First-principles data

We ran r2SCAN on monoclinic Fe2Al2Ge (No. 12) and found that its ΔH_f is -0.08 eV per atom.

We ran r2SCAN+D3 on cubic Au2HfAl (No. 225) and found that its ΔH_f is -0.53 eV per atom.

When Zr4Cu3As8 (P-42m) is calculated with r2SCAN, the ΔH_f is -0.74 eV per atom.

We ran r2SCAN on Tl2TiFCl4 (P4/mmm) and found that its ΔH_f is -1.88 eV per atom.

Measurements on FePt (P4/mmm) find a formation enthalpy of -46 kJ/mol (high-temperature direct synthesis calorimetry). When rhombohedral iron platinum (No. 166) is calculated with PBEsol, the ΔH_f is -0.09 eV per atom.

We ran MACE-MPA-0 (machine-learned potential) on cubic Cs2ThBr6 (No. 225) and found that its ΔH_f is -2.03 eV per atom.

When triclinic C20H20Cl2CoN4O10 (No. 2) is calculated with r2SCAN+rVV10, the ΔH_f is -0.16 eV per atom.

We ran r2SCAN on cubic FrOs2O6 (No. 227) and found that its ΔH_f is -1.34 eV per atom.